First-principles data

When intermetallic WAl3 (I4/mmm) is calculated with r2SCAN meta-GGA (remark: without LO-TO splitting), the highest-frequency Γ mode without LO–TO splitting is 384 cm-1.
When Pb3S2Se2Zn (R3m) is calculated with GGA-PBEsol (remark: without LO-TO splitting), the highest-frequency Γ mode without LO–TO splitting is 233 cm-1.
When Cu2S4SiSr (I-42m) is calculated with HSE06 hybrid DFT (remark: without LO-TO splitting), the highest-frequency Γ mode without LO–TO splitting is 530 cm-1.
We ran r2SCAN meta-GGA on TlCu3S2 (C2/m) (remark: has imaginary modes; without LO-TO splitting) and found that its highest-frequency Γ mode without LO–TO splitting is 328 cm-1.
We ran SevenNet-l3i5 (machine-learned potential) on intermetallic RuPt (R-3m) (remark: without LO-TO splitting) and found that its highest-frequency Γ mode without LO–TO splitting is 253 cm-1.
We ran r2SCAN meta-GGA on CsDy2Cu3S5 (cesium dysprosium copper sulfide) (Cmcm) (remark: has imaginary modes; without LO-TO splitting) and found that its highest-frequency Γ mode without LO–TO splitting is 349 cm-1.
When GeIn4S3 (I4/mmm) is calculated with r2SCAN meta-GGA (remark: without LO-TO splitting), the highest-frequency Γ mode without LO–TO splitting is 212 cm-1.
We ran r2SCAN meta-GGA on Ca2Sn3O8 (calcium tin oxide) (C2/m) (remark: without LO-TO splitting) and found that its highest-frequency Γ mode without LO–TO splitting is 629 cm-1.
We ran PET-OMat-S (machine-learned potential) on Sc4TiSb5 (scandium titanium antimonide) (I4/mmm) (remark: without LO-TO splitting) and found that its highest-frequency Γ mode without LO–TO splitting is 220 cm-1.
When As4S15Sr9 (R3m) is calculated with r2SCAN+rVV10 (remark: without LO-TO splitting), the highest-frequency Γ mode without LO–TO splitting is 369 cm-1.
When Cl3FU (C2/m) is calculated with r2SCAN+rVV10 (remark: without LO-TO splitting), the highest-frequency Γ mode without LO–TO splitting is 443 cm-1.
When AgAsSe3F6 (C2/m) is calculated with r2SCAN+rVV10 (remark: without LO-TO splitting), the highest-frequency Γ mode without LO–TO splitting is 695 cm-1.
We ran r2SCAN meta-GGA on AsKMoO6 (Pnma) (remark: without LO-TO splitting) and found that its highest-frequency Γ mode without LO–TO splitting is 1010 cm-1.
When intermetallic Ti3Ga (Pm-3n) is calculated with GGA-PBEsol (remark: without LO-TO splitting), the highest-frequency Γ mode without LO–TO splitting is 332 cm-1.
When B6Ba6O18SrZr (R-3) is calculated with r2SCAN meta-GGA (remark: without LO-TO splitting), the highest-frequency Γ mode without LO–TO splitting is 1314 cm-1.
We ran HSE06 hybrid DFT on intermetallic Ta3In (P4/mmm) (remark: without LO-TO splitting) and found that its highest-frequency Γ mode without LO–TO splitting is 187 cm-1.
When WAlS4 (tungsten aluminum sulfide) (Cmmm) (+3.6% shear strain between [100] and [001]) is calculated with optB88-vdW (remark: without LO-TO splitting), the highest-frequency Γ mode without LO–TO splitting is 439 cm-1.
We ran r2SCAN meta-GGA on dipotassium peroxide (Cmce) (remark: without LO-TO splitting) and found that its highest-frequency Γ mode without LO–TO splitting is 841 cm-1. Experiment gives K2O2 (Cmce) a highest zone-centre phonon of 762 cm⁻¹ (powder, Raman).
We ran CHGNet 0.3.0 (machine-learned potential) on HfTa2WO10 (P4mm) (remark: without LO-TO splitting) and found that its highest-frequency Γ mode without LO–TO splitting is 949 cm-1.
When intermetallic MgIrPtZn (F-43m) is calculated with GGA-PBEsol (remark: without LO-TO splitting), the highest-frequency Γ mode without LO–TO splitting is 332 cm-1.
When 1T-stannic sulfide (+2.25% shear strain between [1-100] and [0001]) is calculated with r2SCAN+D3(BJ) (remark: without LO-TO splitting), the highest-frequency Γ mode without LO–TO splitting is 345 cm-1. Measurements on unstrained SnS2 (P-3m1) find a highest zone-centre phonon of 339 cm⁻¹ (single crystal, room-temperature far-infrared reflectivity).
When K2Mg3SnP4 (potassium magnesium tin phosphide) (C222) is calculated with r2SCAN meta-GGA (remark: without LO-TO splitting), the highest-frequency Γ mode without LO–TO splitting is 367 cm-1.
We ran GGA-PBEsol on LaYV2O8 (lanthanum yttrium vanadium oxide) (I-4) (-3% biaxial strain in the (100) plane, other dimensions held) (remark: without LO-TO splitting) and found that its highest-frequency Γ mode without LO–TO splitting is 866 cm-1.
When InO14P4Sb (Pna21) is calculated with r2SCAN meta-GGA (remark: without LO-TO splitting), the highest-frequency Γ mode without LO–TO splitting is 1300 cm-1.
When intermetallic SrMg2Ag4 (I4/mmm) is calculated with GGA-PBEsol (remark: without LO-TO splitting), the highest-frequency Γ mode without LO–TO splitting is 354 cm-1.
When La3CdAlS7 (lanthanum cadmium aluminum sulfide) (P63) is calculated with r2SCAN meta-GGA (remark: without LO-TO splitting), the highest-frequency Γ mode without LO–TO splitting is 464 cm-1.
When GeSb4Se7 (P-3m1) is calculated with r2SCAN+rVV10 (remark: has imaginary modes; without LO-TO splitting), the highest-frequency Γ mode without LO–TO splitting is 212 cm-1.
We ran GGA-PBEsol on ordered In0.6Al0.4P0.8Sb0.2 (R3m) (+4.5% biaxial strain in the (0001) plane, other dimensions held) (remark: without LO-TO splitting) and found that its highest-frequency Γ mode without LO–TO splitting is 402 cm-1.
We ran DFT-LDA on ordered Sc0.6In0.4N (I4/mmm) (remark: without LO-TO splitting) and found that its highest-frequency Γ mode without LO–TO splitting is 625 cm-1.